First-principles data

Crystal	Symmetry	System	Functional	Remark	Result	experimental value
Ba2LaTaO6	P21	-	HSE06 hybrid DFT	-	V/N 16 Å³ per atom	-
manganese(II) oxide	P-6m2	-	r2SCAN+U	-	highest magnetic moment on any atom 4.25 μ_B; magnetic polarization J 0.00 T	MnO (phase not stated): ordered moment 4.58 μB (for Mn, type-II antiferromagnetic phase)
3C-SiC	F-43m	-	DFT (PBEsol)	-	ΔE relative to P63mc (form 1) 1.09 meV atom⁻¹	-
Mn2CoGa	R-3m	-	r2SCAN meta-GGA	-	highest magnetic moment on any atom 3.49 μ_B; magnetic polarization J 0.00 T; spin polarization ratio at the Fermi energy (absolute value) 0.0 %; min(E_non-FM) − E_FM -100 meV per magnetic atom	Mn2CoGa (F-43m): saturation moment per atom 0.5125 μB (polycrystal, 5 K, SQUID VSM magnetisation)
calcite-type chromium borate	-	j: 0.35, double counting: following, kelvin: 600	PBEsol+DMFT at 600 K with J = 0.35 eV, paramagnetic	-	E_g (DMFT, paramagnetic) 2.6 eV; largest long-lived local moment along one axis in paramagnetic DMFT 2.9 μ_B; largest DMFT instantaneous local moment m_inst along the spin quantisation axis 3.02 μ_B	-
La2O2(C4O4)	C2/m	-	DD-r2SCANH with spin-orbit coupling	-	calculated bandgap 5.3 eV	-
GaTeI	P-3m1	-	r2SCAN+D4	-	electron effective mass for density of states calculations 0.46 m0; closest approach in energy of the next band to the lowest conduction band in the vicinity of the CBM 0.48 eV; minimum directional electron effective mass 0.23 m0; electron effective mass in the heaviest direction 0.72 m0; vertical energy gap from the conduction band edge to the next band up 0.59 eV; DOS effective mass m_d* for holes 3.94 m0	-
ZnTe	F-43m	-	AM05	doubtful: it includes the strain energy of another functional's geometry	E − E_WZ -5.78 meV atom⁻¹	-
HgZnSeTe	R3m	-	PET-OMAD-S (machine-learned potential)	-	lowest zone-center optical phonon frequency (negative if imaginary) 26.56 1/cm	-
PtAsS	P213	-	r2SCAN meta-GGA	-	formation enthalpy -0.5 eV/atom	-
Li2Zr5S8	C2/m	-	r2SCAN meta-GGA	-	lowest principal plasma energy 1.96 eV; solar absorptivity of a planar surface 55 %; Q_LSP (−ε′/ε″) at 633 nm 0.42; spectral reflectance at 633 nm 45 %; luminous transmittance in daylight (10 nm film) 75 %; difference in %R between polarizations (λ = 633 nm) 36 points	-
antiperovskite Lu3InN	Pm-3m	-	DFT (PBEsol)	-	phonon-limited electrical resistivity at 300 K in the lowest-resistivity direction 21.10 μΩ cm; ratio of the largest to the smallest principal resistivity 1.00; electrical resistivity of a square nanowire 8 nm wide at 300 K 47.6 μΩ cm	-
barium nickel fluoride	Cmc21	-	r2SCAN linear response, Monte Carlo	-	Néel point calculated by the linear-response method 70 K	Néel temperature 70 K (BaMnF4 type, antiferromagnetic order below this temperature, magnetic susceptibility)
ScYN2	P4/nmm	-	SCAN	doubtful: it includes the strain energy of another functional's geometry	formation enthalpy -2.1 eV/atom	-
AgBeAlO3	R3m	-	r2SCAN meta-GGA	-	V/N 10 Å³ per atom	-
ordered Cd0.5Zn0.5S	R3m	-	DFT (PBEsol)	without LO-TO splitting	maximum zone-center phonon frequency (no LO-TO splitting) 324 1/cm	-
Cu3HgTeI3	C2221	-	HSE06 hybrid DFT	-	calculated direct gap E_g^dir 1.81 eV	-
B2PSb	R3m	biaxially strained by +1% in the (0001) plane	GW (G₀W₀@PBE)	-	calculated E_g^dir 2.036 eV	-
ordered Sc0.5In0.5N	P4/mmm	-	DFT-LDA	without LO-TO splitting	maximum zone-center phonon frequency (no LO-TO splitting) 527 1/cm	-
GdZr4N5	P4/nmm	-	r2SCAN meta-GGA	the magnetic order is undecided	highest magnetic moment on any atom 6.86 μ_B; magnetic polarization J 0.00 T; spin polarization ratio at the Fermi energy (absolute value) 0.0 %; min(E_non-FM) − E_FM -1 meV per magnetic atom	-
Tl3SI	R3c	-	r2SCAN+rVV10	-	V/N 36 Å³ per atom	-
ordered CdS0.75Se0.25	P3m1	neutral Se_{S} (site 1 of 3), 32 atoms/cell	PBE+D3	-	calculated largest gap near E_F 0.821 eV; calculated E_LUMO − E_HOMO 0.821 eV	-
delafossite AgInO2	R-3m	-	DFT (PBEsol)	-	V/N 15 Å³ per atom	volume 14.63 Å³/atom (diffraction)
K3CuO	Pm-3m	-	r2SCAN meta-GGA	-	total magnetic moment per atom 0.0 μB per atom	-
LiMg	P-6m2	in the unit cell of LiPt	PET-OMAD-S (machine-learned potential)	-	lowest zone-center optical phonon frequency (negative if imaginary) 144.3 1/cm	-
TmAuIn	P-62m	-	r2SCAN meta-GGA	-	mass density 12.11 g/cm³; decomposition energy (negative if stable) -62 meV atom⁻¹; total DOS at the Fermi energy 0.31 per eV per atom	-
SrGaGeH	P3m1	-	PW91	-	CBM effective mass 0.03 m0	-
tristrontium aluminate	I4/mmm	-	r2SCAN with independent particles and HSE06's gap, where absorption reaches 1 per μm	by direct transitions alone, 0.98 eV above the indirect gap	threshold energy hν for an absorption coefficient of 1 per micron 4.62 eV	-
Zn(CN)(NH2)	Pmc21	-	HSE06 hybrid DFT	-	calculated direct gap E_g^dir 4.70 eV	-
ZrBeP	P4/nmm	-	DFT (PBEsol)	-	V/N 14 Å³ per atom	-
magnesium sulfide	P63mc	biaxially strained by -1.2% in the (0001) plane	r2SCAN meta-GGA	-	calculated E_g^dir 4.376 eV	-
fluorite-type lanthanum dihydride	Fm-3m	-	DFT (PBEsol)	-	lowest zone-center optical phonon frequency (negative if imaginary) 838.0 1/cm; e-ph coupling constant 0.197; electron MFP at 300 K 10.53 nm	-